Compound	Symmetry	System	Method	Remark	Result	measured
potassium chromite	P63/mmc	-	r2SCAN+U	-	rigidity modulus 79 GPa; elastic modulus 196 GPa	-
FePt2	I41/amd	-	r2SCAN	-	absolute local spin moment on Fe including SOC 3.40 μB; absolute local spin moment on Pt including SOC 0.37 μB; total spin magnetic moment with spin-orbit coupling 4.01 μB per formula unit	-
TiPtTe4	P-3m1	-	rVV10	-	cell volume per atom 27.8 A^3/atom	-
rubidium germanium triiodide	Pna21	-	r2SCAN+rVV10	-	cell volume per atom 40.6 A^3/atom	RbGeI3 (Pm-3m): volume = 43.07 Å³/atom (diffraction)
LaBiMg6O9	P-1	-	r2SCAN	-	cell volume per atom 11.8 A^3/atom	-
Ba2MgPoO6	Fm-3m	-	HSE06	-	computed smallest direct band-gap energy E_g,dir 2.02 eV; computed band gap including spin-orbit coupling 2.06 eV; computed smallest direct gap including spin–orbit coupling (SOC) 2.06 eV	-
Sc4CO3	Pm-3m	-	r2SCAN	-	free-carrier plasma energy without interband screening 5.03 eV; energy of the lowest-lying plasmon 2.20 eV; width of the transparent window on the high-energy side of the plasmon 0.00 eV; localised surface plasmon Q factor (−ε_1/ε_2) for 633 nm light 1.4; opaque-surface solar absorptance α_sol 42 %; visible transmittance T_vis at a film thickness of 10 nm 76 %	-
Y2Bi	I4/mmm	-	r2SCAN+rVV10	-	CIELAB lightness L* 66; a* (CIELAB colour) 1; b* value -6; chroma in the CIE L*a*b* colour space 6	-
Be10Si3O16	Pmn21	-	r2SCAN	-	density ρ 3.02 g cm⁻³; E_compound − E_competing phases 66 meV/atom; atomisation energy per atom 6.27 eV per atom	-
SrP2TeO8	P21/c	-	r2SCAN	-	mean net atomic charge of Sr from Bader analysis 1.72 e; mean net atomic charge of P from Bader analysis 3.87 e; mean net atomic charge of Te from Bader analysis 2.61 e; mean net atomic charge of O from Bader analysis -1.51 e	-
K2Ce2US6	C2/m	-	r2SCAN+rVV10	-	electron DOS mass m_de 14 mₑ; effective density of states in the conduction band at 300 K 1.3e+21 cm^-3; energy of the next same-spin conduction band above the lowest conduction band 0.21 eV; valence-band density-of-states effective mass 24 mₑ; valence-band effective DOS at 300 K 3e+21 cm^-3; energy separation to the next valence band of the same spin 0.02 eV	-
UCoSiC	P4/nmm	-	r2SCAN	-	D(E_F) with spin-orbit interaction 0.24 per eV per atom	-
Cs2TaI2Br4	I4/mmm	-	r2SCAN+rVV10	-	formation energy relative to the convex hull 3 meV/atom; atomisation energy per atom 3.50 eV per atom; density ρ 5.09 g cm⁻³; heat of formation with spin-orbit effects included -1.414 eV per atom	-
tetragonal TiAl3(001)/tetragonal Zr3Si(100) junction	-	-	r2SCAN+rVV10	-	work of separation 3.26 J/m2; shortest interatomic distance across the interface 2.58 angstrom; CPD 0.72 eV	-
WMoNi2	P4/mmm	-	PBEsol	-	D(E) averaged from about 0.2 eV below to about 0.2 eV above E_F 1.032 states/eV per atom; VRH shear modulus G 107.0 GPa; Hill-averaged Young's modulus 283.6 GPa; second-order elastic constant C11 486.0 GPa; second-order elastic constant C12 131.0 GPa; second-order elastic constant C13 214.6 GPa	-
MgPd2	Pnma	-	r2SCAN	-	average second-order on-site IFC of Mg atoms 94 N/m; average second-order on-site IFC of Pd atoms 110 N/m	-
(010)-oriented stannous sulfide surface	Cmc21	Sn-terminated, with S beneath, from the bulk band edges	r2SCAN+rVV10	-	valence band maximum below the vacuum level 4.71 eV	SnS (Pnma): surface ionisation energy = 4.71 eV (single crystal, 300 K, XPS)
SrAu2O4	I41/a	-	r2SCAN	-	splitting of the top two valence bands 0.00 eV	-
R-diniobium pentoxide	C2/m	-	M06-HF	-	computed E_gap 10.71 eV	Nb2O5 (phase not stated): band gap = 3.4 eV (approximate)
Nb3Zr2W3	Immm	applied [100]–[001] shear of +2.4%	HSE06	-	computed E_gap 0.00 eV	-
amorphous gallium-tellurium-sulfur (17 at.% Ga, 50 at.% Te and 33 at.% S)	-	-	r2SCAN+rVV10	a learned potential made the glass	density ρ 4.757 g cm⁻³; Young's modulus E 24.493 GPa; mean coordination 2.577; average bond length d_avg 2.515 angstrom; formation energy -0.224 eV per atom	-
Cs2SbCl6	I41/amd	-	r2SCAN+rVV10	-	bulk modulus K 14 GPa	-
Ba3Yb2O5Cl2	I4/mmm	-	r2SCAN	-	absolute local spin moment on Yb including SOC 0.85 μB	-
rhombohedral RhF3(01-12)/rhombohedral Al2O3(01-12) stack	-	-	r2SCAN+rVV10 with HSE06 band edges	-	valence-band edge of the film above that of the substrate 0.82 eV; conduction-band edge of the film above that of the substrate -4.18 eV	-